Simulation summary

stannite copper zinc germanium selenide by PET-OMAD-S (machine-learned potential) -> elastic constant C44 37.99 GPa, Poisson's ratio (Hill average) 0.326, longitudinal speed of sound in a polycrystal 4.254 km/s, transverse speed of sound in a polycrystal 2.163 km/s, elastic Debye temperature 260.1 K; vs measured: Debye temperature 260 K (polycrystal, from elastic constants, from ultrasonic pulse-echo speeds of sound)
TaV₄W₄ (space group I4/mmm, #139) by SevenNet-0 (machine-learned potential) -> elastic constant C44 24.24 GPa, Poisson's ratio (Hill average) 0.442, longitudinal speed of sound in a polycrystal 4.548 km/s, transverse speed of sound in a polycrystal 1.469 km/s, elastic Debye temperature 201.1 K
Co₃MnSe₄ (space group P4̄3m, #215) by DFT (PBEsol) -> elastic constant C44 12.20 GPa, largest spin moment on one atom 1.352 μB, Poisson's ratio (Hill average) 0.368, longitudinal speed of sound in a polycrystal 3.586 km/s, transverse speed of sound in a polycrystal 1.637 km/s, elastic Debye temperature 211.7 K
CdHg₃Te₄ (space group I4̄2m, #121) by SevenNet-0 (machine-learned potential) -> elastic constant C44 13.43 GPa, Poisson's ratio (Hill average) 0.373, longitudinal speed of sound in a polycrystal 2.576 km/s, transverse speed of sound in a polycrystal 1.160 km/s, elastic Debye temperature 117.0 K
NTi₃ (space group P6₃22, #182) by MACE-MPA-0 (machine-learned potential) -> elastic constant C44 64.38 GPa, Poisson's ratio (Hill average) 0.291, longitudinal speed of sound in a polycrystal 6.923 km/s, transverse speed of sound in a polycrystal 3.759 km/s, elastic Debye temperature 519.6 K
MoZn₆Zr (space group P4/mmm, #123) by MACE-MPA-0 (machine-learned potential) -> elastic constant C44 27.81 GPa, Poisson's ratio (Hill average) 0.360, longitudinal speed of sound in a polycrystal 4.428 km/s, transverse speed of sound in a polycrystal 2.069 km/s, elastic Debye temperature 275.8 K
Ga5Al2P3Sb4 (space group R3m) by SevenNet-0 (machine-learned potential) -> elastic constant C44 11.82 GPa, Poisson's ratio (Hill average) 0.338, Vickers hardness (empirical estimate) 2.565 GPa, longitudinal speed of sound in a polycrystal 3.912 km/s, transverse speed of sound in a polycrystal 1.936 km/s, elastic Debye temperature 219.2 K
Si₂V₃ (space group P4/mbm, #127) by PET-MAD-S 1.6 (machine-learned potential) -> elastic constant C44 127.4 GPa, Poisson's ratio (Hill average) 0.228, longitudinal speed of sound in a polycrystal 7.913 km/s, transverse speed of sound in a polycrystal 4.697 km/s, elastic Debye temperature 658.2 K